Simulation summary

crystal	space group	system	experiment	theory	remark	result
Ni₂B (dinickel boride)	I4/mcm, tetragonal	-	-	PBEsol+DMFT	-	electronic specific heat coefficient 5.571 mJ/(mol K²)
YP₅ (yttrium pentaphosphide)	P2₁/m, monoclinic	-	-	DFT (r2SCAN)	-	isochoric heat capacity CV at T = 50 K 22.2 J/(mol K); isochoric heat capacity CV at T = 100 K 60.6 J/(mol K); isochoric heat capacity CV at T = 200 K 106.8 J/(mol K); isochoric heat capacity CV at T = 298 K 126.6 J/(mol K); isochoric heat capacity CV at T = 600 K 143.4 J/(mol K); isochoric heat capacity CV at T = 1000 K 147.0 J/(mol K)
V4FeNi15	P4/mmm	-	-	DFT (r2SCAN)	-	distance to the convex hull 55 meV atom⁻¹; atomisation energy per atom 4.81 eV/atom; density of states at the Fermi level 0.86 per eV per atom; bare Sommerfeld coefficient 40.6 mJ/(mol K²); ρ 8.65 g/cm³
2H-copper gallium oxide (CuGaO2)	P6₃/mmc, hexagonal	-	-	DFT (PBEsol)	-	lowest optical phonon frequency at Γ (imaginary shown as negative) 54.28 1/cm; directionally averaged linear coefficient of thermal expansion (CTE) at 300 K 6.732 10⁻⁶/K; α⊥c(300 K) 9.227 10⁻⁶/K; αc at 300 K 1.742 10⁻⁶/K; mean Gruneisen parameter ⟨γ⟩ (300 K) 1.079; Cp(300 K) 78.20 J/(mol K)
Tl₂Te₃ (dithallium tritelluride)	C2/c, monoclinic	-	-	r2SCAN+rVV10	-	isochoric heat capacity CV at T = 50 K 93.0 J/(mol K); isochoric heat capacity CV at T = 100 K 114.5 J/(mol K); isochoric heat capacity CV at T = 200 K 122.0 J/(mol K); isochoric heat capacity CV at T = 298 K 123.5 J/(mol K); isochoric heat capacity CV at T = 600 K 124.5 J/(mol K); isochoric heat capacity CV at T = 1000 K 124.5 J/(mol K)
itsiite (Ba₂CaSi₄B₂O₁₄)	-	-	-	DFT (r2SCAN)	-	S_vib at 50 K 30 J/(mol K); S_vib at 100 K 99 J/(mol K); S_vib at 200 K 242 J/(mol K); S_vib at 298 K 368 J/(mol K); S_vib at 600 K 667 J/(mol K); S_vib at 1000 K 932 J/(mol K)
SrAu2Zn3	P6/mmm	-	-	DFT (r2SCAN)	-	distance to the convex hull 31 meV atom⁻¹; atomisation energy per atom 2.63 eV/atom; density of states at the Fermi level 0.41 per eV per atom; bare Sommerfeld coefficient 5.76 mJ/(mol K²); ρ 9.65 g/cm³; heat of formation with spin-orbit effects included -0.463 eV/atom
As₀.₃₉Se₀.₃₁Ge₀.₃ glass	-	-	-	r2SCAN+rVV10	a learned potential made the glass	vibrational entropy (300 K) 4.59 k_B per atom; zero-point vibrational energy 28.6 meV atom⁻¹
Bi1 Mg8 Pd2	C2/m, monoclinic	-	-	DFT (r2SCAN)	-	distance to the convex hull 42 meV atom⁻¹; atomisation energy per atom 2.54 eV/atom; density of states at the Fermi level 0.37 per eV per atom; bare Sommerfeld coefficient 9.7 mJ/(mol K²); ρ 4.43 g/cm³; heat of formation with spin-orbit effects included -0.333 eV/atom
Al1 Pd4 Sc5	P4/mmm, tetragonal	-	-	DFT (r2SCAN)	-	distance to the convex hull 11 meV atom⁻¹; atomisation energy per atom 4.84 eV/atom; density of states at the Fermi level 0.61 per eV per atom; bare Sommerfeld coefficient 14.4 mJ/(mol K²); ρ 6.18 g/cm³
BeO (beryllia)	P4₂/mnm, tetragonal	-	BeO (P63mc): linear thermal expansion coefficient 7.1 10⁻⁶/K (in the basal plane, 301 to 525 K), linear thermal expansion coefficient 8.9 10⁻⁶/K (along c, 301 to 1405 K), heat capacity 25.52 J/(mol K) (298 K); BeO (bromellite, P63mc): Grüneisen parameter 1.27 (298 K); BeO (wurtzite, P63mc): linear thermal expansion coefficient 9 10⁻⁶/K (ceramic)	DFT (LDA)	-	lowest optical phonon frequency at Γ (imaginary shown as negative) 179.4 1/cm; directionally averaged linear coefficient of thermal expansion (CTE) at 300 K 3.936 10⁻⁶/K; α⊥c(300 K) 4.411 10⁻⁶/K; αc at 300 K 2.985 10⁻⁶/K; mean Gruneisen parameter ⟨γ⟩ (300 K) 0.847; Cp(300 K) 25.40 J/(mol K)
As1 Mn4 P3	Pmm2, orthorhombic	-	-	DFT (r2SCAN)	-	distance to the convex hull 28 meV atom⁻¹; atomisation energy per atom 3.75 eV/atom; density of states at the Fermi level 0.44 per eV per atom; bare Sommerfeld coefficient 8.24 mJ/(mol K²); ρ 5.36 g/cm³
Cu2 La5 Pt1	I4/mcm, tetragonal	-	-	DFT (r2SCAN)	-	distance to the convex hull 59 meV atom⁻¹; atomisation energy per atom 4.52 eV/atom; density of states at the Fermi level 0.79 per eV per atom; bare Sommerfeld coefficient 14.96 mJ/(mol K²); ρ 7.67 g/cm³; heat of formation with spin-orbit effects included -0.372 eV/atom
Co4 Mg1 Zr3	R3̄m, rhombohedral	-	-	DFT (r2SCAN)	-	distance to the convex hull 12 meV atom⁻¹; atomisation energy per atom 4.95 eV/atom; density of states at the Fermi level 0.38 per eV per atom; bare Sommerfeld coefficient 7.20 mJ/(mol K²); ρ 7.06 g/cm³
Ag1 Au1 In2 Se4	I4̄2m, tetragonal	-	-	r2SCAN+rVV10	-	distance to the convex hull 68 meV atom⁻¹; atomisation energy per atom 3.29 eV/atom; density of states at the Fermi level 0.007 per eV per atom; bare Sommerfeld coefficient 0.128 mJ/(mol K²); ρ 6.45 g/cm³; heat of formation with spin-orbit effects included -0.400 eV/atom
Al2 Cu3	R3̄m, rhombohedral	-	Al2 Cu3 (δ): density 6.25 g/cm³	DFT (r2SCAN)	-	distance to the convex hull 39 meV atom⁻¹; atomisation energy per atom 3.97 eV/atom; density of states at the Fermi level 0.16 per eV per atom; bare Sommerfeld coefficient 1.90 mJ/(mol K²); ρ 6.45 g/cm³
Li₂RhO₃ (lithium rhodate(IV))	Immm, orthorhombic	on the lattice of Li2TaO3	-	PBEsol+DMFT	-	electronic specific heat coefficient 23.934 mJ/(mol K²)
WO₂F₂ (tungsten difluoride dioxide)	Cmcm, orthorhombic	-	-	r2SCAN+rVV10	-	isochoric heat capacity CV at T = 50 K 17.5 J/(mol K); isochoric heat capacity CV at T = 100 K 43.5 J/(mol K); isochoric heat capacity CV at T = 200 K 76.0 J/(mol K); isochoric heat capacity CV at T = 298 K 93.0 J/(mol K); isochoric heat capacity CV at T = 600 K 113.5 J/(mol K); isochoric heat capacity CV at T = 1000 K 120.0 J/(mol K)
Au1 Pt3 Sb8	R3̄, rhombohedral	-	-	DFT (r2SCAN)	-	distance to the convex hull 9 meV atom⁻¹; atomisation energy per atom 3.81 eV/atom; density of states at the Fermi level 0.30 per eV per atom; bare Sommerfeld coefficient 8.5 mJ/(mol K²); ρ 10.32 g/cm³; heat of formation with spin-orbit effects included -0.396 eV/atom
C1 Cu1 N1 Se1	R3m, rhombohedral	-	-	PET-OMAD-S (machine-learned potential)	-	lowest optical phonon frequency at Γ (imaginary shown as negative) 105.7 1/cm; directionally averaged linear coefficient of thermal expansion (CTE) at 300 K 9.357 10⁻⁶/K; α⊥c(300 K) 18.94 10⁻⁶/K; αc at 300 K -9.817 10⁻⁶/K; mean Gruneisen parameter ⟨γ⟩ (300 K) 0.628; Cp(300 K) 82.08 J/(mol K)
Cu5 Pt1 Zn4	C2/m, monoclinic	-	-	DFT (r2SCAN)	-	distance to the convex hull 23 meV atom⁻¹; atomisation energy per atom 3.29 eV/atom; density of states at the Fermi level 0.30 per eV per atom; bare Sommerfeld coefficient 7.0 mJ/(mol K²); ρ 10.15 g/cm³; heat of formation with spin-orbit effects included -0.185 eV/atom
Ag2 Ba1 Ga1 Sn1	P4/nmm, tetragonal	-	-	DFT (r2SCAN)	-	distance to the convex hull 65 meV atom⁻¹; atomisation energy per atom 3.12 eV/atom; density of states at the Fermi level 0.54 per eV per atom; bare Sommerfeld coefficient 6.35 mJ/(mol K²); ρ 7.17 g/cm³; heat of formation with spin-orbit effects included -0.349 eV/atom
Hf2 O3 Zr1	P6̄2m, hexagonal	-	-	r2SCAN, quasi-harmonic to first order, at constant pressure, with the electrons' part, if any	-	Cp(300 K) from r2SCAN 123.0 J/(mol K)
Pb-alloyed FeSn₂ (Pb site fraction 2/16 on the Sn sublattice)	-	-	-	DFT (r2SCAN)	-	relative formation volume -12.29 %; formation energy 0.1012 eV/atom; energy relative to the lowest-energy decomposition products 0.1012 eV/atom
Cu1 Hf2 Zn1	Amm2, orthorhombic	-	-	DFT (r2SCAN)	-	distance to the convex hull 59 meV atom⁻¹; atomisation energy per atom 4.68 eV/atom; density of states at the Fermi level 0.88 per eV per atom; bare Sommerfeld coefficient 8.28 mJ/(mol K²); ρ 11.53 g/cm³; heat of formation with spin-orbit effects included -0.160 eV/atom
Ga1 N2 Sn1 V4	P6̄m2, hexagonal	-	-	DFT (r2SCAN)	-	distance to the convex hull 89 meV atom⁻¹; atomisation energy per atom 5.05 eV/atom; density of states at the Fermi level 0.51 per eV per atom; bare Sommerfeld coefficient 9.52 mJ/(mol K²); ρ 6.80 g/cm³; heat of formation with spin-orbit effects included -0.756 eV/atom
Mg1 N2 V1	P6₃/mmc, hexagonal	on the lattice of MgMoN2	-	PBEsol+DMFT	-	electronic specific heat coefficient 14.936 mJ/(mol K²)
Au1 In1 Zr2	Pmmm, orthorhombic	-	-	DFT (r2SCAN)	-	distance to the convex hull 43 meV atom⁻¹; atomisation energy per atom 4.77 eV/atom; density of states at the Fermi level 0.53 per eV per atom; bare Sommerfeld coefficient 5.04 mJ/(mol K²); ρ 9.88 g/cm³; heat of formation with spin-orbit effects included -0.495 eV/atom
Cu1 Ni1 Pd4	P4/mmm, tetragonal	-	-	DFT (r2SCAN)	-	distance to the convex hull 2 meV atom⁻¹; atomisation energy per atom 4.21 eV/atom; density of states at the Fermi level 0.67 per eV per atom; bare Sommerfeld coefficient 9.48 mJ/(mol K²); ρ 11.06 g/cm³
Ba2 Ni1 Si3	P6̄2m, hexagonal	-	-	DFT (r2SCAN)	-	distance to the convex hull 2 meV atom⁻¹; atomisation energy per atom 4.34 eV/atom; density of states at the Fermi level 0.43 per eV per atom; bare Sommerfeld coefficient 6.06 mJ/(mol K²); ρ 4.73 g/cm³
fergusonite yttrium tantalate (YTaO4)	C2/c, monoclinic	-	linear thermal expansion coefficient 10 10⁻⁶/K (polycrystal, 298 to 1673 K, push-rod dilatometry); YTaO4 (M' monoclinic, P2/c): standard entropy 115.6 J/(mol K) (powder, 298 K, cryogenic heat capacity measurements)	DFT (PBEsol)	-	directionally averaged linear coefficient of thermal expansion (CTE) at 300 K 7.007 10⁻⁶/K; mean Gruneisen parameter ⟨γ⟩ (300 K) 1.300; Cp(300 K) 114.96 J/(mol K); entropy at 298.15 K 114.84 J/(mol K)
Te₀.₅₅Ge₀.₂₇Sb₀.₁₈ glass	-	-	-	r2SCAN+rVV10	a learned potential made the glass	vibrational entropy (300 K) 5.76 k_B per atom; zero-point vibrational energy 19.0 meV atom⁻¹